formula & space group & case & functional & remark & result & lab value \\
\hline
CoSeO3·H2O & P-1 & double counting: following, kelvin: 600 & PBEsol+DMFT at 600 K & - & magnetic ions' share of the states at the poorer edge of the gap by DMFT, taken as 0 if there is no gap or a wide band sets it 34 %; mean lasting moment of the Co atoms by DMFT 2.9 μB & - \\
H4BIO4 & P21 & - & r2SCAN+D4 & - & energy of formation -1.26 eV/atom & - \\
AgF$_2$ & Cmce & - & r2SCANh & - & calculated least direct gap 2.19 eV; density 5.84 g/cm³ & AgF2 (Pbca): density 5.942 g/cm³ (293 K); AgF2 (alpha-AgF2, Pbca): band gap 2.2 eV (ceramic, spectroscopic ellipsometry) \\
FeNbO4 & I41md & - & r2SCAN+rVV10 & - & largest altermagnetic splitting 0.81 eV; mean altermagnetic splitting 0.164 eV; lead of the best altermagnetic order over the best other 41.8 meV per magnetic atom & - \\
Sn$_7$Si$_5$ & P3m1 & - & GFN1-xTB (tight binding) & - & volume 28.2 Å³/atom & - \\
HfWAlC & P-6m2 & - & PBEsol & - & elastic constant C33 300.1 GPa; elastic constant C44 134.7 GPa; Poisson's ratio (Hill average) 0.234; longitudinal speed of sound in a polycrystal 5.426 km/s; transverse speed of sound in a polycrystal 3.196 km/s; elastic Debye temperature 433.0 K & - \\
Ag$_3$Ni$_2$F$_7$ & Cm & start: HSE06 & DFT (HSE06) & - & band gap of the HSE06 run from which G0W0 starts 3.08 eV & - \\
Cu3Au-type HfIr$_3$ & - & Mn$_\text{Hf}$, on 1 of 8 sublattice sites & r2SCAN & - & substitution energy 3.86 eV & - \\
half-Heusler TiNiSn & - & - & PBEsol & without LO-TO splitting & top optical phonon 254 cm-1 & highest zone-centre phonon 255 cm⁻¹ (Raman spectroscopy) \\
CaInBr3 & Cmcm & - & r2SCAN+rVV10 & - & mean electron mass 0.52 m_e & - \\
LiAuSn & P6$_3$/mmc & - & PBEsol & - & energy of formation -0.46 eV/atom & - \\
RbMgPO$_4$ & Pna2$_1$ & - & r2SCAN+rVV10 & - & net moment 0.00 μB/atom & - \\